DFT results

We ran a Pourbaix diagram (r2SCAN, with tabulated energies of ions and oxides) on orthorhombic Al$_{6}$Au$_{2}$Pt (Immm) (pH: 7) and found that its Pourbaix decomposition energy at pH 7 and 1.23 V is 4.95 eV per atom and its dissolved plus gaseous atom fraction on an O- and H-free basis (pH = 7, E = 1.23 V) is 0.00 %.
We ran DFT-r2SCAN on trigonal Br$_{7}$ClV$_{3}$ (P3m1) and found that its mean combined spin moment of each V atom and the polarization it induces is 2.33 Bohr magnetons.